DFT results

Within DFT (r2SCAN), Y2RhIrAl (space group Imm2) is found to have a mean Bader charge (Y) of 1.67 e, a mean Bader charge (Rh) of -2.06 e, a mean Bader charge (Ir) of -2.68 e and a mean Bader charge (Al) of 1.41 e. C2/m Pt3Si(10-1) on P31c Si3N4(10-10) was studied in r²SCAN+rVV10 (remark: this method failed a lab check: work of separation), where its work of separation equals 2.97 J/m². Within DFT (r2SCAN), LaPd2Sb2 (space group I4/mmm) is found to have a states at the Fermi level per eV per atom of its element (La 5d) of 0.41, a states at the Fermi level per eV per atom of its element (La 4f) of 0.11, a states at the Fermi level per eV per atom of its element (Pd 4d) of 0.19, a states at the Fermi level per eV per atom of its element (Sb 5s) of 0.026 and a states at the Fermi level per eV per atom of its element (Sb 5p) of 0.26. Within DFT (r2SCAN), Bi6VO12 (space group R-3) is found to have a field gradient Vzz (Bi) of -21.3 ×10²¹ V/m², a field gradient's asymmetry (Bi) of 0.67, a quadrupole coupling size (Bi) of 217 MHz, a highest NQR line (Bi) of 34.9 MHz, a field gradient Vzz (V) of 0.34 ×10²¹ V/m² and a field gradient's asymmetry (V) of 0.00. zirconium monotelluride (ZrTe) (space group P-6m2) was studied in DFT (r2SCAN), where its field gradient Vzz (Zr) equals 1.20 ×10²¹ V/m², its field gradient's asymmetry (Zr) equals 0.00, its quadrupole coupling size (Zr) equals 5.12 MHz, its highest NQR line (Zr) equals 1.53 MHz, its field gradient Vzz (Te) equals 3.02 ×10²¹ V/m² and its field gradient's asymmetry (Te) equals 0.00. V7Al45 (space group C2/m) was studied in DFT (r2SCAN), where its mean Bader basin volume (V) equals 15.4 Å³ and its mean Bader basin volume (Al) equals 15.9 Å³. Within DFT (r2SCAN), Nb2MoRh (space group P4/mmm) is found to have a states at the Fermi level of 0.79 per eV per atom. Cu2Co3O5 (space group P3m1) was studied in r²SCAN+U, where its net moment equals 0.0 μB per atom. Within HISS, L12 Fe3Ga (space group Pm-3m) (-0.75% uniaxial strain along [111]) (remark: doubtful: the cells may be in different spin or electronic states, so their differences needn't come from the stated change) is found to have a net moment of 2.0 μB per atom. Within hybrid DFT (HSE06), Cs2SbF5 (space group Cmcm) is found to have a computed band gap of 6.2 eV. Within vdW-DF-cx, C15 ZrFe2 (space group Fd-3m) is found to have an elastic constant C33 of 246 GPa, an elastic constant C44 of 86.0 GPa and an elastic constant C66 of 86.0 GPa. La3Pt2Cu4 (space group C2/m) was studied in DFT (r2SCAN), where its electrons per atom (filled shells, Cu 3d) equals 9.7 and its band centre from the Fermi level (filled shells, Cu 3d) equals -3.03 eV. Within DFT (r2SCAN), Cu2CrTe4 (space group I-42m) is found to have a Curie Weiss temperature of -689 K. SrCuN (space group P42/mmc) was studied in DFT (r2SCAN), where its energy of formation equals -0.5 eV per atom. Sr2LaPtO6 (space group P21/c) was studied in DFT (r2SCAN) (remark: without LO-TO splitting), where its top optical phonon equals 693 cm⁻¹. Within DFT (r2SCAN), the (100) surface plane of BaLaMgRuO6 (space group I-4) (top layer half a plane of O, then half a plane of O and BaLaMgRuO2) is found to have a filled surface states above valence top of 0.63 eV and a tensile surface stress averaged over directions of 0.2 N/m. When BN (hexagonal (h-BN), P63/mmc) is measured, the smallest direct gap is 6.4 eV (film, 300 K, photocurrent spectroscopy). w-boron nitride (shear strain of +1.12% between the [1-100] and [11-20] directions) was studied in HISS, where its computed smallest direct gap equals 11.01 eV, its energy relative to the unstrained cell equals 1.014 meV/atom and its shear stress equals 5.027 GPa. Within hybrid DFT (HSE06), La2GeO4(CO3) (space group P-1) is found to have an electronic permittivity of 3.39, a refractive index of 1.84, a birefringence of 0.082, a reflectance below the gap of 0.088 and an electronic polarisability of 15.6 Å³ per formula unit. Within DFT (r2SCAN), RbSrBeBr5 (space group C2/c) is found to have a r2SCAN gap without the coupling of 5.17 eV. zircon-type calcium chromate was studied in r²SCAN, without spin-orbit coupling, over all directions, where its mean electron mass equals 1.47 electron masses. B3Sb2P (space group Cmc21) was studied in DFT-LDA (remark: doubtful: it includes the strain energy of another functional's geometry), where its energy of formation equals 0.1 eV per atom. LiMn(PO4)2 (space group P-1) was studied in r²SCAN+U, where its net moment equals 0.0 μB per atom. EuMo2Ge2N (space group P4/mmm) was studied in DFT (r2SCAN), where its magnetisation equals 0.76 T and its spin polarisation at Fermi level equals 23 %. K2MgCoH6 (space group P-3m1) was studied in hybrid DFT (HSE06), where its computed band gap equals 0.0 eV. The (110) surface plane of FeCr2Se4 (space group C2/m) (t_film = 6.8 Å) was studied in DFT (r2SCAN) (remark: doubtful: it includes the strain energy of another functional's geometry), where its surface energy equals 0.7 J/m². Within r²SCAN+U+rVV10, RbTiCl4 (space group C2/c) is found to have an energy above hull of 59 meV/atom and a density of 2.56 g/cm³. Within DFT (r2SCAN), HfCoCuIn (space group F-43m) is found to have a unscreened plasma energy of free electrons of 2.27 eV, a lowest plasmon of 14.01 eV, a sunlight absorbed by an opaque piece of 46 %, a daylight through a 10 nm film of 32 % and a mean interband ε2 from 800 to 2500 nm of 40. Within hybrid DFT (HSE06), Tl4CrI6 (space group P4/mnc) is found to have a computed band gap of 2.0 eV. Within DFT (r2SCAN), NiCu2Au4 (space group I4/mmm) is found to have a nearest neighbours (Cu–Au) of 2.65 Å and a nearest neighbours (Ni–Au) of 2.65 Å. rubidium trisulfide (Rb2S3) (space group Cmc21) (T/K = 300) was studied in r²SCAN+rVV10, where its frequency below which heat is carried (50%) equals 31 cm-1 and its frequency below which heat is carried (90%) equals 68 cm-1. Cs2RbAgCl5 (space group Cmc21) was studied in r²SCAN+rVV10, where its energy of formation equals -1.7 eV per atom. Within MS-B86bl, cesium hexachloroniobate(V) (CsNbCl6) (space group F-43m) (remark: doubtful) is found to have a mean electron mass of 4.16 electron masses.